| Compound | Symmetry | Case | Method | Result | measured |
|---|---|---|---|---|---|
| PbNpF<sub>6</sub> | Fm-3m, #225 | - | r²SCAN shifted to the HSE06 gap | energy at which direct absorption first reaches 10 per micrometre 6.41 eV; direct-transition absorption coefficient α(589 nm) 0.00 per μm; theoretical maximum power conversion efficiency of a 0.5 μm thick solar cell from direct absorption 0.0 % | - |
| Sc<sub>12</sub>Ni<sub>6</sub>Pt | Im-3, #204 | - | r2SCAN meta-GGA | magnetisation μ<sub>0M</sub> 0.13 T; Fermi-level spin polarization -41 % | - |
| CuNbO3F | P-1 | - | r²SCAN+U | mean atomic volume 12.5 Å^3/atom | volume = 12.44 Å³/atom (diffraction) |
| NaAlSTe | I2<sub>1</sub>2<sub>1</sub>2<sub>1</sub>, #24 | - | PET-OMAD-S (machine-learned potential) | formation energy -0.90 eV per atom | - |
| Y<sub>2</sub>MgCo<sub>2</sub> | P4/mbm, #127 | - | r2SCAN meta-GGA | V<sub>zz</sub> at the Co nucleus 3.99 ×10²¹ V/m²; quadrupole asymmetry parameter for cobalt 0.16; modulus of the cobalt nuclear quadrupole coupling e²Qq/h 40.5 MHz; highest Co NQR frequency 8.67 MHz | - |
| Cs<sub>2</sub>GeCl<sub>5</sub>Br | I4mm, #107 | +1.6% [110] uniaxial strain | DFT (PBEsol) | softest optical mode frequency at q = 0 (negative if unstable) 43.22 cm^-1 | - |
| SrCa<sub>2</sub>Se<sub>3</sub> | P-3m1, #164 | H interstitial (H<sub>i</sub>) | r²SCAN+rVV10 with HSE06 band edges | trap level E<sub>t</sub> − E<sub>v</sub> (+/-) 1.56 eV; trap depth E<sub>c</sub> − E<sub>t</sub> (+/-) 1.41 eV | - |
| CsKNaF<sub>3</sub> | P2<sub>1</sub>/m, #11 | - | HSE06 hybrid DFT | calculated lowest direct bandgap 7.70 eV; calculated band gap including spin-orbit coupling 7.69 eV | - |